First-principles data

- Mg2CdIO6 (R3): DFT-r2SCAN convex hull distance ΔE_hull 67 meV/atom, cohesive energy per atom 3.83 eV per atom, calculated density 5.41 g/cm3, DFT+SOC formation energy -1.539 eV per atom
- CsNaLiBr3 (Cmcm): r2SCAN+rVV10 convex hull distance ΔE_hull 4 meV/atom, cohesive energy per atom 3.19 eV per atom, calculated density 3.64 g/cm3
- TaNi14Si (P4/mmm): DFT-r2SCAN convex hull distance ΔE_hull 55 meV/atom, cohesive energy per atom 5.00 eV per atom, calculated density 9.82 g/cm3, DFT+SOC formation energy -0.140 eV per atom
- Na3LaU2Se6 (C2/m): r2SCAN+rVV10 convex hull distance ΔE_hull 1 meV/atom, cohesive energy per atom 4.70 eV per atom, calculated density 5.91 g/cm3, DFT+SOC formation energy -1.692 eV per atom
- AlC3NH8Cl2 (P-1): r2SCAN+rVV10 convex hull distance ΔE_hull 99 meV/atom, cohesive energy per atom 4.08 eV per atom, calculated density 1.56 g/cm3
- C18H28Br2O2 (P-1): r2SCAN+rVV10 convex hull distance ΔE_hull 129 meV/atom, cohesive energy per atom 4.44 eV per atom, calculated density 1.61 g/cm3
- CaAgScSe3 (Cmcm): DFT-r2SCAN convex hull distance ΔE_hull 99 meV/atom, cohesive energy per atom 4.29 eV per atom, calculated density 5.18 g/cm3
- C12H12ClNO5 (P21): r2SCAN+rVV10 convex hull distance ΔE_hull 249 meV/atom, cohesive energy per atom 4.91 eV per atom, calculated density 1.59 g/cm3
- Cs2Rb2TeSe (P4mm): r2SCAN+rVV10 convex hull distance ΔE_hull 42 meV/atom, cohesive energy per atom 2.64 eV per atom, calculated density 3.59 g/cm3, DFT+SOC formation energy -1.237 eV per atom
- Cs2Pr2PaS6 (C2/m): r2SCAN+rVV10 (remark: 4f levels left out) convex hull distance ΔE_hull 24 meV/atom, calculated density 4.38 g/cm3, net moment of the non-4f electrons 1 μB per formula unit, DFT+SOC formation energy -2.048 eV per atom
- VOF (P21): r2SCAN+U convex hull distance ΔE_hull 6 meV/atom, calculated density 4.33 g/cm3; vs lab value: VOF (rutile, P42/mnm): density 4.46 g/cm³ (directly observed density)
- C2H4NaO6P (P2/c): r2SCAN+rVV10 convex hull distance ΔE_hull 97 meV/atom, cohesive energy per atom 4.72 eV per atom, calculated density 2.10 g/cm3
- MgInGaTe4 (I-4): r2SCAN+rVV10 convex hull distance ΔE_hull 0.0 meV/atom, cohesive energy per atom 3.09 eV per atom, calculated density 5.12 g/cm3, DFT+SOC formation energy -0.584 eV per atom
- Tl3Ca2UTe6 (C2/m): r2SCAN+rVV10 convex hull distance ΔE_hull 8 meV/atom, cohesive energy per atom 3.74 eV per atom, calculated density 6.79 g/cm3, DFT+SOC formation energy -1.009 eV per atom
- CsLa2CuSe3S (Cmcm): r2SCAN+rVV10 convex hull distance ΔE_hull 11 meV/atom, cohesive energy per atom 4.93 eV per atom, calculated density 5.30 g/cm3
- Ac3ScP2N6 (P-3m1): DFT-r2SCAN convex hull distance ΔE_hull 0.0 meV/atom, cohesive energy per atom 5.65 eV per atom, calculated density 7.67 g/cm3, DFT+SOC formation energy -1.471 eV per atom
- ordered In1.5Ga0.5Br3 (Cmc21): r2SCAN+rVV10 convex hull distance ΔE_hull 47 meV/atom, cohesive energy per atom 2.78 eV per atom, calculated density 4.25 g/cm3
- SrHg4F10 (I4/m): DFT-r2SCAN convex hull distance ΔE_hull 5 meV/atom, cohesive energy per atom 2.96 eV per atom, calculated density 8.18 g/cm3, DFT+SOC formation energy -2.116 eV per atom
- SmYbSe3 (Cmcm): r2SCAN+rVV10 (remark: One compound that might be among its lowest competing phases, Sm4Yb11Se22 (from the Materials Project, space group C2/m, with 37 atoms in its primitive cell), went uncalculated, so the energy above the hull may be too low) convex hull distance ΔE_hull 41 meV/atom
- Cs6CaCl8 (R-3): r2SCAN+rVV10 convex hull distance ΔE_hull 38 meV/atom, cohesive energy per atom 3.58 eV per atom, calculated density 3.38 g/cm3
- Sn2O3 (R-3): r2SCAN+rVV10 convex hull distance ΔE_hull 85 meV/atom, cohesive energy per atom 4.77 eV per atom, calculated density 5.64 g/cm3, DFT+SOC formation energy -1.664 eV per atom
- Sr(H2PO2)2 (C2/c): r2SCAN+rVV10 convex hull distance ΔE_hull 44 meV/atom, cohesive energy per atom 4.36 eV per atom, calculated density 2.73 g/cm3
- CsKFeBr4 (P-1): r2SCAN+U+rVV10 convex hull distance ΔE_hull 34 meV/atom, calculated density 3.77 g/cm3
- BaCaAuN (Cmcm): DFT-r2SCAN convex hull distance ΔE_hull 0.0 meV/atom, cohesive energy per atom 3.93 eV per atom, calculated density 6.80 g/cm3, DFT+SOC formation energy -0.830 eV per atom